{"compound": "TeSeO4", "space_group": "Ima2, orthorhombic", "system": "-4.5% biaxial strain in the (100) plane, other dimensions held", "method": "DFT (r2SCAN)", "directional harmonic mean hole mass ⟨1/m_h*⟩⁻¹ [m_0]": 1.337, "total energy per atom referenced to zero strain [meV atom⁻¹]": 18.71, "mean in-plane normal stress in the tension-positive convention [GPa]": -4.452}
{"compound": "Al2InScN4", "space_group": "C2/m, monoclinic", "system": "-0.8% biaxial strain in the (100) plane", "method": "hybrid DFT (HSE06)", "theoretical E_g^dir [eV]": 3.239}
{"compound": "olivine-type Mg2SiS4", "space_group": "Pnma, orthorhombic", "system": "Al substituting for Si", "method": "r2SCAN with HSE06 band edges", "remark": "further charges may be stable", "(0/−) charge transition level above the VBM [eV]": 0.69, "(0/−) charge transition level below the CBM [eV]": 3.34}
{"compound": "BeSe(100) on SrO(100)", "method": "r2SCAN+rVV10", "work per unit area to separate the interface into two free surfaces [J m-2]": 1.74, "shortest interatomic distance across the interface [Å]": 1.53, "interface dipole potential step ΔV [eV]": 3.28}
{"compound": "Hf4BSe5", "space_group": "C2/m, monoclinic", "method": "DFT (r2SCAN)", "optical reflectivity R at 450 nm [%]": 37, "optical reflectivity R at 550 nm [%]": 37, "optical reflectivity R at 633 nm [%]": 39, "optical reflectivity R at 650 nm [%]": 40}
{"compound": "cubic BN", "method": "r2SCAN+rVV10", "heat of formation [eV atom⁻¹]": -1.4, "experimental value": "formation enthalpy = -266.9 kJ/mol (powder, 298.15 K, fluorine bomb calorimetry)"}
{"compound": "In3AuAgIrY3", "space_group": "P-6, hexagonal", "method": "DFT (r2SCAN)", "Y 4d partial density of states at the Fermi level per eV per Y atom": 0.65, "Ir 5d partial density of states at the Fermi level per eV per Ir atom": 0.35, "Ag 4d partial density of states at the Fermi level per eV per Ag atom": 0.045, "Au 5d partial density of states at the Fermi level per eV per Au atom": 0.055, "In 5s partial density of states at the Fermi level per eV per In atom": 0.036, "In 5p partial density of states at the Fermi level per eV per In atom": 0.46}
{"compound": "Sb2AsSe2", "space_group": "C2/m, monoclinic", "system": "neutral Sb-site vacancy, site 4i at 0.29 0 0.84, Sb-rich", "method": "r2SCAN+rVV10", "remark": "ends as Se on Sb's site beside a vacancy of Se", "formation energy without structural relaxation [eV]": 2.52}
{"compound": "Sr5Ga2Sn5", "space_group": "C2/m", "method": "DFT (r2SCAN)", "Sr 4d partial density of states at the Fermi level per eV per Sr atom": 0.33, "Ga 4s partial density of states at the Fermi level per eV per Ga atom": 0.009, "Ga 4p partial density of states at the Fermi level per eV per Ga atom": 0.24, "Sn 5s partial density of states at the Fermi level per eV per Sn atom": 0.022, "Sn 5p partial density of states at the Fermi level per eV per Sn atom": 0.51}
{"compound": "Ir4BaSi4(001) slab", "space_group": "I4/m, tetragonal", "system": "4.1 Å film", "method": "DFT (r2SCAN)", "work function [eV]": 4.1}
{"compound": "WSiC2", "space_group": "Pmn21, orthorhombic", "method": "MACE-MPA-0 (machine-learned potential)", "remark": "without LO-TO splitting", "highest optical phonon frequency at Γ [cm⁻¹]": 669}
{"compound": "GaN", "system": "Sc–vacancy pair moving on the Ga sublattice, triply negative", "method": "DFT (r2SCAN)", "ΔE_m for migration in the (0 0 1) plane [eV]": 2.25, "peak energy of the highest guest-atom jump [eV]": 1.57, "upper bound for the barrier height of long-range 3-D migration [eV]": 2.35}
{"compound": "WHf7Zn16O32", "space_group": "C2/m, monoclinic", "method": "DFT (r2SCAN)", "bulk modulus K [GPa]": 108}
{"compound": "WNiHoNaO6", "space_group": "P21, monoclinic", "system": "at 300 K", "method": "r2SCAN+U", "phonon frequency below which 50% of the heat is carried for a grain size of 100 nm [cm⁻¹]": 60, "phonon frequency below which 90% of the heat is carried for a grain size of 100 nm [cm⁻¹]": 187}
{"compound": "HfTiP", "space_group": "P-62m", "system": "-1% uniaxial strain along [11-20]", "method": "DFT (PBEsol)", "R at 589 nm [%]": 59.32, "real part of the complex refractive index at 589 nm": 2.836, "extinction coefficient at 589 nm": 3.629, "real part of the complex refractive index at 193 nm": 2.154, "extinction coefficient at 193 nm": 2.103}
{"compound": "RhHfSc2", "space_group": "Cmcm, orthorhombic", "method": "DFT (r2SCAN)", "(ρλ)_max (worst transport axis) [×10⁻¹⁶ Ω m²]": 43.6}
{"compound": "MnY2O2Se2", "space_group": "P-4m2, tetragonal", "method": "DFT (r2SCAN)", "spacing between the uppermost valence band and the next one of like spin [eV]": 0.19}
{"compound": "C20H14O4", "space_group": "P-1, triclinic", "method": "r2SCAN+rVV10", "distance to the convex hull [meV atom⁻¹]": 202, "cohesive energy (E_coh) [eV atom⁻¹]": 5.40, "volumetric mass density [g/cm3]": 1.52}
{"compound": "PdSbSe4", "space_group": "C2/m, monoclinic", "method": "r2SCAN+rVV10", "C11 [GPa]": 35.9, "C12 [GPa]": 21.8, "C13 [GPa]": 31.3, "C22 [GPa]": 103, "C23 [GPa]": 39.5, "C33 [GPa]": 86.6}
{"compound": "amorphous 81.9Al2O3–8.6Nb2O5–9.5WO3 (mol%)", "method": "DFT (r2SCAN)", "remark": "a learned potential made the glass", "total dielectric constant (electronic + ionic)": 10.143}
{"compound": "Rh3SiB", "space_group": "P21/m", "method": "DFT (r2SCAN)", "imaginary part of the interband dielectric function at 0.5 eV": 87, "imaginary part of the interband dielectric function at 0.75 eV": 58, "imaginary part of the interband dielectric function at 1 eV": 40, "imaginary part of the interband dielectric function at 1.25 eV": 29, "imaginary part of the interband dielectric function at 1.5 eV": 21, "imaginary part of the interband dielectric function at 2 eV": 17}
{"compound": "Cr2OSe", "space_group": "P21/m, monoclinic", "method": "r2SCAN + spin-orbit coupling", "magnetocrystalline anisotropy constant [MJ/m³]": 0.79, "magneto-crystalline anisotropy energy E_MCA [meV per magnetic atom]": 0.15}
{"compound": "VCr2S4", "space_group": "C2/m, monoclinic", "method": "DFT (r2SCAN)", "remark": "With all its spins parallel, the crystal lies 158 meV per spin above this order in r2SCAN, which is far more than in the model. So its spins don't follow the model, and none of these values can be relied on", "AFM ordering temperature (T_N) [K]": 189, "molecular-field ordering temperature [K]": 511, "magnon energy bandwidth [meV]": 152}
{"compound": "monoclinic AlNbO4", "space_group": "C2/m", "system": "O vacancy, site 4i at 0.14 0 0.03, in the growth that favours it most", "method": "r2SCAN with HSE06 band edges", "E_f(q = +2, E_F = E_VBM) [eV]": -5.11, "E_f(q = +1, E_F = E_VBM) [eV]": -1.24, "E_f(q = 0, E_F = E_VBM) [eV]": 2.97, "E_f(q = -1, E_F = E_VBM) [eV]": 7.56}
{"compound": "Pd8Rh(110) slab", "space_group": "I4/mmm, tetragonal", "system": "5.8 Å film", "method": "DFT (PBEsol)", "remark": "doubtful", "DOS near E_F (about ±0.2 eV) [states/eV per atom]": 2.230}
{"compound": "Pt2TlSe3", "space_group": "P-3m1, trigonal", "system": "P substituting for Se", "method": "r2SCAN with HSE06 band edges", "ZPL position for electron capture by a center of charge 0 [eV]": 0.60, "Franck-Condon shift d_FC for capture of an electron by a center of charge 0 [eV]": 0.17, "average vibrational quantum for electron capture by a centre of charge 0 [meV]": 29, "lower-bound Huang-Rhys factor for capture of an electron by the defect with charge 0": 5.9, "classical CC-diagram barrier to nonradiative electron trapping by a defect of charge 0 [eV]": 0.27, "PL peak position for radiative electron capture by the 0 charge state [eV]": 0.43}
{"compound": "Nb2LuK3O8", "space_group": "P-3m1, trigonal", "method": "SCAN+rVV10", "theoretical bandgap [eV]": 4.9}
{"compound": "RhLa2Sr", "space_group": "P63/mmc, hexagonal", "method": "DFT (r2SCAN)", "optical reflectivity R at 450 nm [%]": 43, "optical reflectivity R at 550 nm [%]": 43, "optical reflectivity R at 633 nm [%]": 49, "optical reflectivity R at 650 nm [%]": 50}
{"compound": "ScLiSb", "space_group": "P4/nmm, tetragonal", "method": "r2SCAN+rVV10", "maximum local magnetic moment [μB]": 0.20, "saturation magnetisation μ_0M_s [T]": 0.00, "magnitude of the spin polarisation P at the Fermi energy [%]": 0.00, "FM stabilisation energy against the most favourable competing order [meV per magnetic atom]": -6}
{"compound": "NbRb3Se3Te", "space_group": "Cm, monoclinic", "system": "Cm order with 53% unlike pairs", "method": "hybrid DFT (HSE06)", "theoretical bandgap [eV]": 2.6}
{"compound": "KMgF3(110) on BaSnO3(110), fit 3", "method": "r2SCAN+rVV10", "work per unit area to separate the interface into two free surfaces [J m-2]": 2.26, "shortest interatomic distance across the interface [Å]": 1.99, "interface dipole potential step ΔV [eV]": -0.0178}
{"compound": "Au3Ba4", "space_group": "R-3m, rhombohedral", "method": "DFT (r2SCAN)", "Ba 5p PDOS per atom integrated over occupied states": 6.0, "DOS-weighted average of E − E_F over occupied Ba 5p states [eV]": -14.48, "Au 5d PDOS per atom integrated over occupied states": 9.8, "DOS-weighted average of E − E_F over occupied Au 5d states [eV]": -4.63}